Calculated properties

* rhombohedral Hf$_4$ZnC$_2$N [R$\bar{3}$m]: r2SCAN meta-GGA resistivity–mean free path product along the worst axis 39.5 ×10⁻¹⁶ Ω m²
* triclinic CaZn$_2$(PO$_4$)$_2$ [P$\bar{1}$]: r²SCAN shifted to the HSE06 gap 589 nm refractive index along an indicatrix axis inclined at 50° to b 1.63, index of refraction at 589 nm along a principal axis tilted 38° from a 1.65, 589 nm refractive index along an indicatrix axis inclined at 41° to b 1.66
* Ni15Ti4O24 [P-3m1]: r²SCAN+U bulk modulus K 194 GPa
* trigonal manganese iridium telluride (Mn$_2$IrTe$_6$) [P$\bar{3}$1m]: r²SCAN+rVV10 resistivity–mean free path product along the worst axis 46.9 ×10⁻¹⁶ Ω m²
* AgBSe2 [P21]: r²SCAN+rVV10 bulk modulus K 27 GPa
* tetragonal calcium telluride (CaTe$_2$) [I4/mcm]: r²SCAN+rVV10 hydrostatic pressure coefficient of the energy gap -19.2 meV/GPa, calculated band gap volume deformation potential 0.77 eV, calculated direct-gap volume deformation potential a$_V$ -0.34 eV, bulk modulus −V(∂P/∂V) 40.1 GPa
* BaAl4O7 [Pmn21], at 300 K: r2SCAN meta-GGA lattice contribution to the thermal conductivity 2.5 W m-1 K-1, lattice contribution to thermal conductivity in the isotopically pure limit 2.6 W m-1 K-1, lattice thermal conductivity at a grain size of 100 nm 2.4 W m-1 K-1, phonon thermal diffusivity 1.2 mm²/s, isochoric heat capacity Cv 2.07 MJ/(m³ K), heat-capacity-weighted anharmonic phonon linewidth as a percentage of frequency 2.3
* orthorhombic LuMg$_2$Ir intermetallic [Cmcm], (001) surface: r2SCAN meta-GGA surface energy σ 0.96 J m-2
* tetragonal La$_2$Rh$_4$Ge$_3$Si [P$\bar{4}$m2]: r2SCAN meta-GGA reflectivity for light of wavelength 450 nm 45 %, reflectivity for light of wavelength 550 nm 44 %, reflectivity for light of wavelength 633 nm 50 %, reflectivity for light of wavelength 650 nm 52 %
* K3AuSe13 [P2/c]: r²SCAN+rVV10 energy above hull (E$_{hull}$) 0.0 meV/atom, cohesive energy E$_c$ 2.91 eV per atom, ρ$_{calc}$ 4.56 g/cm^3, formation energy per atom including spin-orbit coupling -0.458 eV per atom
* monoclinic CuH$_6$N$_2$Br [C2/c], Cu-site Zn (ZnCu), 1 of 4 replaced: SevenNet-l3i5+D3(BJ) (machine-learned potential) substitution energy -0.40 eV
* Ba4Au3Ge20 [Pm-3n]: r2SCAN meta-GGA average volume per atom 23.6 Å³ per atom [lab value: volume 23.32 Å³/atom (diffraction)]
* orthorhombic Mg$_5$MnRh$_6$ intermetallic [Cmmm]: r2SCAN meta-GGA Mn-3d N(E$_F$) per eV per Mn atom 0.43, Rh-4d N(E$_F$) per eV per Rh atom 0.59
* monoclinic lithium tin sulfide (Li$_2$SnS$_3$) [C2/c]: r2SCAN meta-GGA vibrational free energy at 50 K 38 meV/atom, vibrational free energy at 100 K 36 meV/atom, vibrational free energy at 200 K 21 meV/atom, vibrational free energy at 298 K -3 meV/atom, vibrational free energy at 600 K -120 meV/atom, vibrational free energy at 1000 K -335 meV/atom
* Co4Ni3 [Immm]: r2SCAN meta-GGA average Bader volume of Co 10.5 Å^3, average Bader volume of Ni 10.8 Å^3
* tetragonal FeIr$_4$In$_3$ intermetallic [P4/mmm]: GGA-PBEsol a-axis length 4.218 Å, unit cell dimension c 7.077 Å, ρ$_{calc}$ 15.42 g/cm^3, mean nearest-neighbor separation 2.725 Å, shortest Ir nearest-neighbour distance 2.696 Å, largest Ir–ligand distance in the first coordination shell 2.983 Å